- Y3Rh2In4 (P-6, 9 atoms per cell, Guinier powder XRD): volume of the unit cell (measured) 199.6 Å³, or 22.17 Å³ per atom
- RbAgO (I4/mmm, 24 atoms per cell): volume of the unit cell (measured) 569.8 Å³, or 23.74 Å³ per atom
- KAl9O14 (P21/c, Z = 2, 298 K, diffraction): volume of the unit cell (measured) 517.5 Å³, or 10.78 Å³ per atom
- PuB2 (AlB2 type, P6/mmm, 3 atoms per cell): volume of the unit cell (measured) 34.5 Å³, or 11.50 Å³ per atom
- H8C5SO3 (P-1, 34 atoms per cell, 293 K, diffraction): volume of the unit cell (measured) 324.8 Å³, or 9.55 Å³ per atom
- ZnBr2 (CdCl2 type, R-3m, hexagonal axes, 9 atoms per cell): volume of the unit cell (measured) 249.3 Å³, or 27.69 Å³ per atom
- BP (F-43m, 8 atoms per cell, diffraction): volume of the unit cell (measured) 93.45 Å³, or 11.68 Å³ per atom
- Ce3SiPd5 (Imma, Z = 4, diffraction): volume of the unit cell (measured) 728.4 Å³, or 20.23 Å³ per atom
- FeH16C4N2Cl4 (Pbca, 108 atoms per cell, 92 K, diffraction): volume of the unit cell (measured) 1126 Å³, or 10.43 Å³ per atom
- B3Pb10I3O13 (Cc, 116 atoms per cell, 100 K, diffraction): volume of the unit cell (measured) 2299 Å³, or 19.82 Å³ per atom
- GdRuSi (CeFeSi type, P4/nmm, 6 atoms per cell, 298 K, X-ray powder diffraction): volume of the unit cell (measured) 116 Å³, or 19.34 Å³ per atom
- YCd3 (Cmcm, Z = 4, diffraction): volume of the unit cell (measured) 370.2 Å³, or 23.13 Å³ per atom
- Hf5P7Pd9 (Amm2, Z = 2, diffraction): volume of the unit cell (measured) 647.5 Å³, or 15.42 Å³ per atom
- CuAu (Imma, 40 atoms per cell, diffraction): volume of the unit cell (measured) 577.6 Å³, or 14.44 Å³ per atom
- Pd17Se15 (P-43m, 64 atoms per cell, diffraction): volume of the unit cell (measured) 1193 Å³, or 18.64 Å³ per atom
- SrZn2 (Imma, 12 atoms per cell, diffraction): volume of the unit cell (measured) 291.3 Å³, or 24.28 Å³ per atom
- CeAs (NaCl type, Fm-3m, Z = 4): volume of the unit cell (measured) 224.5 Å³, or 28.07 Å³ per atom
- KCu4Se3 (P4/mmm, 8 atoms per cell): volume of the unit cell (measured) 157 Å³, or 19.63 Å³ per atom
- Pr2AlCo2 (Immm, 10 atoms per cell, diffraction): volume of the unit cell (measured) 202.6 Å³, or 20.26 Å³ per atom
- Pt3Pb (Pm-3m, 4 atoms per cell, diffraction): volume of the unit cell (measured) 66.18 Å³, or 16.55 Å³ per atom
- DyMgSn (I4/mmm, Z = 4, powder X-ray diffraction): volume of the unit cell (measured) 302.2 Å³, or 25.19 Å³ per atom
- V2H6O5F4 (C2/c, Z = 4, 173 K, diffraction): volume of the unit cell (measured) 664.5 Å³, or 9.77 Å³ per atom
- Sr3TaGa3Si2O14 (P321, 23 atoms per cell, diffraction): volume of the unit cell (measured) 302.4 Å³, or 13.15 Å³ per atom
- NaMg3Al6B3Si6O27(OH)4 (dravite, R3m, hexagonal axes, Z = 3): volume of the unit cell (measured) 1584 Å³, or 9.78 Å³ per atom
- Pd2MnGe (L2_1, Fm-3m, Z = 4, additional phase present): volume of the unit cell (measured) 235.3 Å³, or 14.71 Å³ per atom
- PrFe4Cu3O12 (Im-3, 40 atoms per cell, 300 K, diffraction): volume of the unit cell (measured) 405.8 Å³, or 10.15 Å³ per atom
- NiFe2O4 (spinel, Fd-3m, Z = 8, ceramic, ferrite phase in PZT composite, X-ray diffraction): volume of the unit cell (measured) 575.9 Å³, or 10.28 Å³ per atom
- KCd3H8Cl7O4 (P21/m, 46 atoms per cell, diffraction): volume of the unit cell (measured) 756.8 Å³, or 16.45 Å³ per atom
- NaNdO2 (tetragonal α-LiFeO2 structure, I41/amd, 16 atoms per cell): volume of the unit cell (measured) 244.1 Å³, or 15.26 Å³ per atom
- K2PbNi(NO2)6 (cubic, Fm-3, 88 atoms per cell, single crystal, X-ray diffraction): volume of the unit cell (measured) 1184 Å³, or 13.45 Å³ per atom
- Nb2AlC (P63/mmc, Z = 2, X-ray diffraction): volume of the unit cell (measured) 116.1 Å³, or 14.51 Å³ per atom
- Nb4NiS8 (P63/mmc, Z = 2, single crystal, 294 K, synchrotron single-crystal X-ray diffraction): volume of the unit cell (measured) 450 Å³, or 17.31 Å³ per atom